Computed values

compound; symmetry; system; theory; remark; result; measured
CaB2O(OH)6·2H2O; P-1; -; r2SCAN+rVV10; -; "principal EFG component Vzz at the Ca site -2.40 ×10²¹ V/m²; electric field gradient asymmetry η at the calcium nucleus 0.64; absolute value of the nuclear quadrupole coupling constant of calcium 2.37 MHz; frequency of the uppermost Ca NQR line 0.486 MHz"; -
Ba2In4GaGe3; P-4m2; -; DFT (r2SCAN); -; "plasma frequency 4.62 eV; RMS Fermi velocity 9.02 ×10⁵ m/s; bulk resistivity × electron mean free path 22.4 ×10⁻¹⁶ Ω m²; smallest principal plasma frequency 0.85 eV; Drude plasma energy (maximum over directions) 5.63 eV; ρ × λ (best axis) 15.2 ×10⁻¹⁶ Ω m²"; -
La6Ag5In; Cmmm; -; DFT (r2SCAN); -; formation energy per atom -0.32 eV per atom; -
Ta6W5Ga; Immm; -; DFT (r2SCAN); -; bulk modulus B0 243 GPa; -
YbAu3B2; P6/mmm; -; MACE-MPA-0 (machine-learned potential); doubtful: it relaxed to a cell whose proportions differ from the given one's by over 8%; formation energy per atom 0.12 eV per atom; -
RbK2Sn2Br7; Imm2; -; r2SCAN+rVV10; -; CBM effective mass 0.34 mₑ; -
Ba6P3Br2Cl; P-3m1; -; r2SCAN+rVV10; -; atomic volume 36.1 A^3/atom; -
Y6MgS8; Fm-3m; -; DFT (r2SCAN); -; density of states at the Fermi energy 0.27 per eV per atom; -
PuH3 (plutonium trihydride); P6_3/mmc; -; HISS; -; net magnetic moment μ 1.25 Bohr magnetons per atom; -
CsYTe3O8; R-3; -; DFT (r2SCAN); -; formation energy per atom -1.82 eV per atom; -
GeTe2; C2/c; (001) surface, ending in Ge over Te and, on the other side, ending in Te over Te; r2SCAN+rVV10; -; "avg. surface energy γs 0.39 J m-2; average isotropic surface stress (positive = tensile) 0.6 N/m"; -
MgPb2SnS4; P2/m; -; DFT (PBEsol); -; atomic volume 23.2 A^3/atom; -
PrGaO3 (praseodymium gallate); Pnma; -; GW (G0W0 from r2SCAN); 4f levels left out; theoretical bandgap 5.99 eV; -
Sc2InAl5; Amm2; -; DFT (r2SCAN); -; "PDOS(EF) of scandium 3d orbitals per eV per atom of Sc 0.74; PDOS(EF) of indium 5s orbitals per eV per atom of In 0.071; PDOS(EF) of indium 5p orbitals per eV per atom of In 0.24; PDOS(EF) of aluminum 3p orbitals per eV per atom of Al 0.26"; -
Y2MgRh5Si2; P4/mbm; -; DFT (r2SCAN); -; "interband contribution to ε2 at 0.5 eV 60; interband contribution to ε2 at 0.75 eV 42; interband contribution to ε2 at 1 eV 34; interband contribution to ε2 at 1.25 eV 28; interband contribution to ε2 at 1.5 eV 25; interband contribution to ε2 at 2 eV 16"; -
GeSi7; Cm; +1.6% biaxial strain in the (010) plane; DFT-LDA; -; CBM effective mass 0.27 mₑ; -
Ba6CaNi2W3O18; P-3m1; -; DFT (r2SCAN); -; bulk modulus B0 117 GPa; -
K6InTe4Cl; P6_3mc; -; r2SCAN+rVV10; -; "average vibrational frequency of the potassium atoms 102 cm^-1; average vibrational frequency of the indium atoms 123 cm^-1; average vibrational frequency of the tellurium atoms 79 cm^-1; average vibrational frequency of the chlorine atoms 123 cm^-1"; -
V4Pd; Fmmm; -; hybrid DFT (HSE06); -; wavenumber of the lowest-lying optical phonon at the Brillouin zone centre (negative if imaginary) 30.30 cm^-1; -
VNiP8; P-31c; -; DFT (r2SCAN); -; "largest atomic magnetic moment 1.16 μB; Js 0.08 T; unsigned degree of spin polarisation at EF 50 %; energy of the lowest non-ferromagnetic order relative to the ferromagnetic state 35 meV per magnetic atom"; -
Au4Ag; I4/mmm; -; PET-OMat-S (machine-learned potential); -; wavenumber of the lowest-lying optical phonon at the Brillouin zone centre (negative if imaginary) 36.51 cm^-1; -
Nb2Co2GaBi; I-42d; -; DFT (r2SCAN); -; "u_rms of Bi along c at 298 K 0.063 Å; square root of the mean-square displacement (MSD) of Bi along an axis normal to c at 298 K 0.059 Å"; -
Fe2Pt4Si; P4/mmm; -; DFT (r2SCAN); -; net magnetic moment μ 1.03 Bohr magnetons per atom; -
Ga2GeSe; I-42d; Se on Ga's site; r2SCAN with HSE06 band edges; -; "number of singly occupied orbitals in the +1 charge state 0.00; number of singly occupied orbitals in the 0 charge state 1; number of singly occupied orbitals in the -1 charge state 0.00"; -
AgZn2InS4; I-42m; -; DFT (r2SCAN); -; effective longitudinal optical phonon frequency 38 meV; -
ZrAuAl; P6_3/mmc; ε_[11-20] = +1.5%, uniaxial; PET-OMAD-S (machine-learned potential); -; "ΔE vs. the undeformed cell 1.938 meV per atom; stress along the uniaxial loading direction (positive for tension) 2.304 GPa"; -
Lu(OH)2Cl; Pnma; -; r2SCAN+rVV10; -; "energy above the hull (EAH) 0.0 meV per atom; E_coh 5.03 eV per atom; D_calc 6.03 g/cm3"; -
NbS2Br2; P-1; -; r2SCAN+rVV10; -; "elastic modulus c11 98.6 GPa; elastic modulus c12 19.8 GPa; elastic modulus c13 8.6 GPa; elastic modulus c22 88.9 GPa; elastic modulus c23 7.4 GPa; elastic modulus c33 27.4 GPa"; -
L12 Pt3Ga; -; -; DFT (r2SCAN); -; atomic volume 15.0 A^3/atom; Pt3Ga (P4/mbm): volume = 14.76 Å³/atom (diffraction)
Sc(OH)2Cl; P2_1/m; -; r2SCAN+rVV10; -; "absolute value of the nuclear quadrupole coupling constant of chlorine 13.0 MHz; frequency of the uppermost Cl NQR line 6.97 MHz"; -
CaAs2; P2_1/m; -; DFT-LDA; -; bulk modulus B0 54 GPa; -
NbRuB3; Cmcm; -; DFT (r2SCAN); the magnetic order is undecided; "largest atomic magnetic moment 0.22 μB; Js 0.00 T; unsigned degree of spin polarisation at EF 0.00 %; energy of the lowest non-ferromagnetic order relative to the ferromagnetic state -1 meV per magnetic atom"; -